| formula | symmetry | case | functional | remark | result | expt. |
|---|---|---|---|---|---|---|
| Ba2ScO3I | #129 | - | r2SCAN+rVV10 | - | bulk modulus 44 GPa | - |
| LiPa7As4S12 | #1 | - | r2SCAN, on the structure from r2SCAN, of the electrons alone, at long wavelengths | - | refractive index in r2SCAN 3.649; birefringence in r2SCAN 0.247 | - |
| BAl2As2Sb | #119 | - | PET-OMAD-S+D3(BJ) (machine-learned potential) | - | bulk modulus 77 GPa | - |
| K3RhH4F10 | #1 | - | r2SCAN+rVV10 | - | magnetic moment 0.00 μB per atom | - |
| perovskite TmCoO3 | - | - | PBE | - | bulk modulus 205 GPa | - |
| NaAlGa | #129 | - | PBE | doubtful: it includes the strain energy of another functional's geometry | formation energy -0.08 eV per atom | - |
| TiVB2P | #160 | - | r2SCAN | - | formation energy -0.84 eV per atom | - |
| BaPb2 | #164 | - | r2SCAN+rVV10 | - | theoretical band gap 0.00 eV | - |
| MgTa2B4C | P63/mmc | - | r2SCAN | - | density 9.34 g/cm³; cohesive energy 6.80 eV/atom; states at Fermi level 0.10 per eV per atom | - |
| RbGaSi2Te6 | #1 | - | r2SCAN+rVV10 | - | volume 34.0 Å³ per atom | - |
| NaSnP | #186 | - | HSE06 | - | theoretical band gap 1.12 eV | band gap = 0.95 eV (powder, diffuse reflectance) |
| ZnIn2Se4 | I-4 | - | PBE+D4 | without LO-TO splitting | highest zone-center phonon 237 cm⁻¹ | - |
| Os4B4H | P-3m1 | - | r2SCAN | - | volume 9.4 Å³ per atom | - |
| Zr2SeBr5 | Amm2 | - | rev-vdW-DF2 | - | formation energy -1.37 eV per atom | - |
| Ga2AlPAs2 | #119 | - | PBE+D4 | - | theoretical band gap 1.29 eV | - |
| AlB2-type HfB2 | #191 | - | optB88-vdW | - | density of states within about 0.4 eV of the Fermi level 0.092 states/eV per atom | - |
| Li2CrVO4 | #12 | gap: own, wavelength: 589, thickness: 500 | r2SCAN+U with independent particles and r2SCAN+U's gap, at long wavelengths | - | long-wave refractive index by independent particles 2.25; long-wave birefringence by independent particles 0.428 | - |
| NaCl-type BaO | - | - | r2SCAN | - | density-of-states mass of the electrons 1.19 mₑ; electron mass in the lightest direction 0.51 mₑ; electron mass in the heaviest direction 0.51 mₑ; electrons' distance to the next band at their edge 4.23 eV; density-of-states mass of the holes 3.82 mₑ; hole mass in the lightest direction 1.05 mₑ | BaO (phase not stated): electron mass = 0.59 m_e (600 K, Hall mobility) |
| ordered Sr0.5Ca0.5I0.5Br1.5 | #7 | - | r2SCAN+rVV10 | without LO-TO splitting | highest zone-center phonon 195 cm⁻¹ | - |
| NaCl-type SrS | - | +3.6% biaxial strain in the (001) plane, other dimensions held | GW (G0W0@LDA) | - | theoretical smallest direct gap 4.680 eV | unstrained SrS (NaCl type, Fm-3m): smallest direct gap = 4.83 eV (single crystal, 2 K, direct gap at X point) |
| CrFeCo2B2 | Fmm2 | - | PBE | - | density 7.70 g/cm³; energy above competing phases 60 meV/atom; cohesive energy 5.54 eV/atom; states at Fermi level 0.75 per eV per atom | - |
| Ag3F14 | #87 | - | PBE | - | volume 17.6 Å³ per atom | - |
| NaC3 | #194 | - | r2SCAN+rVV10 | - | density 1.60 g/cm³; energy above competing phases 16 meV/atom; cohesive energy 6.05 eV/atom; states at Fermi level 0.28 per eV per atom | - |
| Hf3WPt4In2 | #65 | - | r2SCAN | - | volume 18.5 Å³ per atom | - |
| La2O2Se | #164 | - | r2SCAN | - | volume 20.8 Å³ per atom | volume = 20.44 Å³/atom (diffraction) |
| Rb2GeBr6 | Fm-3m | - | DD-r2SCANH with spin-orbit coupling | - | theoretical band gap 2.55 eV | - |
| K2CdCl2F2 | #139 | - | a symmetry test for polarity (on r2SCAN's structure) | - | ideal switching field 0.0 MV/cm | - |
| KO3Cl phase II | - | - | PBEsol | - | shear modulus (Hill average) 10.79 GPa; Young's modulus (Hill average) 26.68 GPa; elastic constant C11 41.85 GPa; elastic constant C12 13.04 GPa; elastic constant C13 12.25 GPa; elastic constant C33 14.77 GPa | - |
| Nb2VRu3 | #51 | - | r2SCAN+rVV10 | - | formation energy -0.27 eV per atom | - |
| LuBiO3 | #62 | - | r2SCAN | - | density 9.96 g/cm³; energy above competing phases 35 meV/atom; cohesive energy 5.56 eV/atom | - |
| Mo3B2 | #127 | - | r2SCAN | - | density 9.05 g/cm³; energy above competing phases 21 meV/atom; cohesive energy 6.25 eV/atom; states at Fermi level 0.47 per eV per atom | density = 9.08 g/cm³ (X-ray density from lattice constants) |
| Mg3MnNi2 | Fd-3m | - | r2SCAN | - | theoretical band gap 0.00 eV | - |